Simulation summary

crystal & symmetry & system & functional & remark & result & observed \\
\hline
tetragonal ZrWTi$_2$C$_4$ & I$\bar{4}$m2 & - & PET-MAD-S 1.6 (machine-learned potential) & - & softest optical mode frequency at q = 0 (negative if unstable) 142.7 cm^-1 & - \\
Sn2As & P-3m1 & - & r2SCAN+rVV10 & - & E$_{form}$ 0.01 eV per atom & - \\
L12 Pt$_3$Pb & - & spin polarization neglected & DFT-r2SCAN & - & E$_{form}$ -0.12 eV per atom & - \\
hexagonal NbWCo$_6$ & P$\bar{6}$m2 & - & WC & - & DOS within ~0.2 eV of E$_F$ 0.959 states/eV per atom & - \\
orthorhombic K$_2$CrS$_2$ & Cmc2$_1$ & - & DFT-PBE & - & E$_{form}$ -0.87 eV per atom & - \\
GaP, doped with 10^17.35 cm⁻³ Mg, grown at 1000 °C with anion share 0.75 & - & - & HSE (33% exact exchange) with charged-cell correction & - & acceptor ionisation energy 0.0392 eV & - \\
tetragonal NaCrPO$_4$ & I$\bar{4}$ & - & r2SCAN+U+rVV10 & - & calculated bandgap 2.41 eV & - \\
rhombohedral LuCuCd$_2$Se$_4$ & R3m & - & derived from HSE06 and from r2SCAN's bands fitted to HSE06's (with spin-orbit coupling) & - & calculated E$_{gap}$ with SO coupling 1.50 eV & - \\
3R beta-CuSCN & R3m & - & DFT-HSE06 & - & calculated bandgap 3.42 eV & band gap 3.6 eV (beta, hexagonal (rhombohedral), powder, UV-visible absorption) \\
trigonal TaWN & P3m1 & - & PET-OMat-S (machine-learned potential) & - & softest optical mode frequency at q = 0 (negative if unstable) 51.42 cm^-1 & - \\
Ca(BH4)2 & P42/m & - & DFT-HSE06 & - & calculated bandgap 6.55 eV & - \\
cubic NaPd$_2$ & Fd$\bar{3}$m & - & DFT-r2SCAN & - & E$_{form}$ -0.18 eV per atom & - \\
orthorhombic Ca$_2$Ni$_2$CuSi$_4$ & Cmcm & - & DFT-r2SCAN & - & density 4.32 g/cm3; E$_{hull}$ (compound itself excluded from the hull) 12 meV/atom; E$_{coh}$ 4.57 eV per atom; total density of states (TDOS) at E$_F$ 0.36 per eV per atom & - \\
tetragonal Li$_2$(BF$_4$)F & I4$_1$/amd & - & DFT-r2SCAN & - & density 2.51 g/cm3; E$_{hull}$ (compound itself excluded from the hull) 25 meV/atom; E$_{coh}$ 4.86 eV per atom & - \\
hexagonal ordered Hf$_{0.5}$Ti$_{0.5}$C & P$\bar{6}$m2 & - & MACE-MPA-0 (machine-learned potential) & doubtful: it relaxed to a cell whose proportions differ from the given one's by over 8% & incompressibility 230 GPa & - \\
trigonal Sc$_2$WO$_6$ & P321 & - & DFT-r2SCAN & - & E$_{form}$ -3.21 eV per atom & - \\